DFT results

When Ba3CaO8Rh2 [P-3m1] is calculated with MACE-MPA-0 (machine-learned potential), the average volume per atom is 17 A^3/atom. We ran r²SCAN on Cu3LaY [Cmcm] and found that its average volume per atom is 21 A^3/atom. When Ba3Fe2O9Sc [P-3m1] is calculated with r2SCAN+U, the average volume per atom is 13 A^3/atom. When AgLuO2 [P63/mmc] is calculated with r²SCAN, the average volume per atom is 16 A^3/atom. We ran vdW-DF2 on SrHfPdAs2 [I-4m2] and found that its average volume per atom is 25 A^3/atom. We ran LDA on CsRbK2I4 [P2/m] and found that its average volume per atom is 44 A^3/atom. We ran GGA-PBEsol on BiLa3LuSb3 [Amm2] (under biaxial strain of -0.75% in the (001) plane) and found that its average volume per atom is 32 A^3/atom. We ran HSE on antiperovskite Ca3OSn (under biaxial strain of +1.5% in the (110) plane) and found that its average volume per atom is 23 A^3/atom. In experiments on unstrained Ca3OSn (Pm-3m), the volume is 22.59 Å³/atom (diffraction). When In3LiMg2 [P4/mmm] is calculated with GGA-PBEsol, the average volume per atom is 21 A^3/atom. When AsBaGeZn2 [I4mm] is calculated with GGA-PBEsol, the average volume per atom is 22 A^3/atom. We ran GGA-PBEsol on Al3N2O6Sc3 [C2/m] and found that its average volume per atom is 11 A^3/atom. We ran HSE on Cl5Cs2FKPd [Cm] and found that its average volume per atom is 30 A^3/atom. When AgSb2TaTe6 [P-3] is calculated with r2SCAN+rVV10, the average volume per atom is 30 A^3/atom. We ran r2SCAN+U on Cl6NaNpSr [P-31c] and found that its average volume per atom is 31 A^3/atom. We ran LDA on Co2CuNb3 [P4/mmm] and found that its average volume per atom is 14 A^3/atom. We ran r²SCAN on GaNb3N4 [Pm-3m] and found that its average volume per atom is 11 A^3/atom. When As6Ga5In [P3m1] is calculated with GGA-PBEsol, the average volume per atom is 24 A^3/atom. We ran rVV10 on NbPtSe2Te2 [P-3m1] and found that its average volume per atom is 25 A^3/atom. When CrTlF6 [R-3] is calculated with PET-OMat-S (machine-learned potential), the average volume per atom is 19 A^3/atom. We ran BEEF-vdW on LaRuSn [P4/nmm] and found that its average volume per atom is 26 A^3/atom. When Co3NiO8Tl [C2/m] is calculated with r2SCAN+U, the average volume per atom is 12 A^3/atom. We ran r²SCAN on AgCr2O8Sc [I-4m2] and found that its average volume per atom is 12 A^3/atom. When Ca2GeNi4Si [P-3m1] is calculated with r²SCAN, the average volume per atom is 17 A^3/atom. When IrO4Sr [C2/c] is calculated with r²SCAN, the average volume per atom is 15 A^3/atom. We ran GGA-PBEsol on pyrochlore Lu2O7Pt2 and found that its average volume per atom is 12 A^3/atom. We ran GGA-PBEsol on Cl6Fr2InTl3 [Amm2] and found that its average volume per atom is 36 A^3/atom. When PdPt3Te8 [R-3m] is calculated with rev-vdW-DF2, the average volume per atom is 27 A^3/atom. When BaP2SrZn [Cmc21] is calculated with SevenNet-l3i5 (machine-learned potential), the average volume per atom is 27 A^3/atom. We ran SevenNet-0+D3(BJ) (machine-learned potential) on zinc-blende BeS [F-43m] (under biaxial strain of -0.75% in the (110) plane) and found that its average volume per atom is 14 A^3/atom. We ran r²SCAN on K2SSe3SrZn2 [P1] and found that its average volume per atom is 28 A^3/atom. When InScZr4 [Cmmm] is calculated with optPBE-vdW, the average volume per atom is 23 A^3/atom. We ran MACE-MPA-0 (machine-learned potential) on Au3CuLa2Sn4 [P-4m2] (under biaxial strain of +1.6% in the (110) plane) and found that its average volume per atom is 25 A^3/atom.